Computed values

crystal  symmetry  system  method  remark  result  experimental value
rhombohedral MnSnF6 (manganese tin fluoride)  R-3, no. 148  -  r2SCAN+DMFT at 600 K, paramagnetic  -  largest instantaneous local magnetic moment along one axis from DMFT 4.92 Bohr magnetons; maximum persistent local magnetic moment along one axis in the paramagnetic state (DMFT) 4.92 Bohr magnetons; computed energy gap of the paramagnetic state from dynamical mean-field theory 3.62 eV  -
tetragonal RbK3Po2  P-4m2, no. 115  -  DFT-PBEsol  -  formation energy per atom -0.86 eV atom⁻¹  -
cubic Cr-Sn compound CrSn4  Im-3m, no. 229  -  HISS  -  electronic density of states near the Fermi level (within about 0.2 eV) 0.368 states/eV per atom; spin polarisation near the Fermi level 36.14 %; maximum local spin moment 3.741 Bohr magnetons  -
I4/m Ta4N5(100) on C2/m Zn2V2O7(111)  -  -  r2SCAN+rVV10  -  shortest nearest-neighbour distance across the interface 1.94 angstrom; interface dipole -2.12 eV  -
ZrNiRhAu  Pmmm  -  DFT-r2SCAN  -  average imaginary part of the interband relative permittivity (800–2500 nm) 18  -
Ca2TiSnSi2O10  P-1  La on Ca's site  r2SCAN with HSE06 band edges  further charges may be stable  free-to-bound emission linewidth at 300 K (hole capture in charge state 0) 0.71 eV  -
L10 CoPt  -  +2% axial strain in the [001] direction  DFT-r2SCAN  -  atomic volume 13.5 Å³/atom  unstrained CoPt (P4/mmm): volume 13.34 Å³/atom (diffraction)
trigonal AlVWO6 (aluminum vanadium tungsten oxide)  P-31c, no. 163  -  r2SCAN+U  -  dE_g/dP -14.7 meV/GPa; computed V(dE_g/dV) 2.94 eV; computed a_V (lowest direct gap) 2.47 eV; logarithmic derivative of the magnetic moment with respect to volume 0.25; bulk modulus −V(∂P/∂V) 200 GPa  -
Sr3Ni2Cu2Sb4  P-3m1  -  r2SCAN+rVV10  -  plasma frequency ω_p 2.99 eV; √⟨v_F²⟩ 4.12 ×10⁵ m/s; λ × ρ_0 25.1 ×10⁻¹⁶ Ω m²; smallest intraband plasma frequency 0.34 eV; maximum plasma energy ħω_p 3.65 eV; resistivity × MFP along the best axis 16.9 ×10⁻¹⁶ Ω m²  -
alpha-stannous selenide  Pnma, no. 62  -  DFT-HSE06  -  computed smallest valence-to-conduction band separation at the same k-point 1.30 eV; computed E_g (with SOC) 1.01 eV; computed min. direct gap (incl. SOC) 1.28 eV  smallest direct gap 1.07 eV (orthorhombic (GeS-type, Pnma), single crystal, 20 K, photoreflectance), band gap 0.98 eV (orthorhombic layered, 80 K, optical absorption)
orthorhombic Na3TaSe2Po2  Fmm2, no. 42  -  PET-MAD-S 1.6 (machine-learned potential)  -  compression modulus 19 GPa  -
cubic Al3Si (aluminum silicide)  Pm-3m, no. 221  -  DFT-r2SCAN  -  computed energy gap 0.00 eV  -
triclinic Mn9Al2Si8O24(OH)8  P-1, no. 2  -  r2SCAN+U  -  paramagnetic Curie temperature θ_p -46 K  -
orthorhombic Li3MnO2F2  Cmmm, no. 65  -  DFT-HSE06  -  maximum absolute local magnetic moment on Mn (atomic-sphere integration) 3.30 Bohr magnetons  -
Hf3TiPt4  Pm  -  DFT-r2SCAN  -  N_5d(E_F) of Hf in states/(eV·Hf atom) 0.68; N_3d(E_F) of Ti in states/(eV·Ti atom) 1.10; N_5d(E_F) of Pt in states/(eV·Pt atom) 0.11  -
tetragonal CdTaN2 (cadmium tantalum nitride)  I41/amd, no. 141  -  DFT-r2SCAN  -  electronic density of states near the Fermi level (within about 0.2 eV) 0.451 states/eV per atom  -
tetragonal Mn-Pt-Ag compound Mn2Pt9Ag  P4/mmm, no. 123  -  DFT-r2SCAN  -  atomic volume 15.2 Å³/atom  -
monoclinic CaYAgSe3 (calcium yttrium silver selenide)  P21/m, no. 11  -  r2SCAN+SOC  The undoped crystal's own electrons and holes change the coefficient by 10 μV/K or more up to 10¹⁸ per cm³ at 900 K, and the second set's often at heavier doping and lower temperature too. Those values hang on the gap, and on giving electrons and holes the same relaxation time. r2SCAN usually makes a gap too narrow. HSE06 gives these bands a gap of 1.52 eV  relaxation-time-normalized electrical conductivity of the undoped crystal at 600 K 0.00017 ×10¹⁸ per Ω m s; relaxation-time-normalized electrical conductivity of the undoped crystal at 900 K 0.0096 ×10¹⁸ per Ω m s  -
trigonal Cr2AsTe6  P-31m, no. 162  -  r2SCAN+rVV10  -  compression modulus 49 GPa  -
Cd2SiO4  Fddd  at 300 K  DFT-r2SCAN  -  median phonon MFP for thermal transport 35 nm; median group velocity of heat-carrying phonons 2.6 km s⁻¹; median τ_ph (heat carriers) 10 ps  -
tetragonal Ta5GaB2 (tantalum gallium boride)  I4/mcm, no. 140  -  DFT-r2SCAN  -  unscreened plasma energy of the conduction electrons 3.12 eV; lowest bare plasma energy over all polarisations 3.02 eV; ħω of the lowest plasmon 21.75 eV; percentage of solar radiation absorbed by an opaque slab 47 %; visible transmittance T_vis at a film thickness of 10 nm 24 %; width of the photon-energy range with hyperbolic dispersion 0.00 eV  -
orthorhombic TlPdPaS3 (thallium palladium protactinium sulfide)  Cmcm, no. 63  -  r2SCAN+rVV10  -  electron DOS mass m_de 11 mₑ; effective density of states in the conduction band at 300 K 9.5e+20 cm^-3; energy distance from the lowest conduction band to the next 0.00 eV; m_h* 1.6 mₑ; DOS effective mass m*_DOS (holes) 2.1 mₑ; N_v at 300 K 7.5e+19 cm^-3  -
monoclinic BiGaIr2S6 (bismuth gallium iridium sulfide)  P21/m, no. 11  substitutional Si on the Ga site, under the most favorable growth conditions for the defect  r2SCAN with HSE06 band edges  -  formation energy in the +1 charge state with the Fermi level at the valence band maximum -0.18 eV; formation energy in the 0 charge state with the Fermi level at the valence band maximum 1.42 eV; formation energy in the -1 charge state with the Fermi level at the valence band maximum 3.04 eV  -
rhombohedral Nb-Cu compound Nb6Cu7  R-3m, no. 166  at the lattice parameters of Nb6Pt7  optB88-vdW  -  electronic density of states near the Fermi level (within about 0.4 eV) 1.123 states/eV per atom; spin polarisation near the Fermi level -5.65 %; maximum local spin moment 0.416 Bohr magnetons  -
hexagonal Sr-Au-Al compound SrAuAl  P63/mmc, no. 194  -  DFT-r2SCAN  -  atomic volume 26.1 Å³/atom  -
tetragonal Ta-Nb-W compound Ta4NbW4  I4/mmm, no. 139  -  DFT-r2SCAN  -  lightness (L*) 78; a* value 1; CIE b* 2; metric chroma C*_ab 2  -
double perovskite Sr2CaUO6  -  hole carriers  HSE06+SOC  -  S (300 K, doping 1e+18 cm⁻³) 695 μV/K; S (300 K, doping 1e+19 cm⁻³) 497 μV/K; S (300 K, doping 1e+20 cm⁻³) 302 μV/K; S (300 K, doping 1e+21 cm⁻³) 125 μV/K  -
V2O3(OH)2  C2/m  -  r2SCAN+U+rVV10  -  principal component of the electric field gradient at the vanadium site 4.75 ×10²¹ V/m²; EFG asymmetry parameter η at the V site 0.37; modulus of the vanadium nuclear quadrupole coupling e²Qq/h 5.98 MHz; highest V NQR frequency 1.26 MHz; principal component of the electric field gradient at the hydrogen site 2.74 ×10²¹ V/m²; EFG asymmetry parameter η at the H site 0.07  -
quaternary Heusler CrFeCoGa  F-43m  -  DFT-r2SCAN  -  lightness (L*) 82; a* value -6; CIE b* 13; metric chroma C*_ab 15  -
YZrFeAl3  R3m  -  DFT-PBEsol  -  wavenumber of the lowest-lying optical phonon at the Brillouin zone centre (negative if imaginary) 110.8 cm^-1  -
tetragonal Ni-Au compound NiAu2  I4/mmm, no. 139  substitutional Pt on the Au site, site fraction 1/18  r2SCAN+rVV10  doubtful: it includes the strain energy of another functional's geometry  ΔE_sub -0.20 eV  -
tetragonal Ba2HfO4 (barium hafnium oxide)  I4/mmm, no. 139  -  DFT-HSE06  -  magnetic moment 0.00 Bohr magnetons per atom  -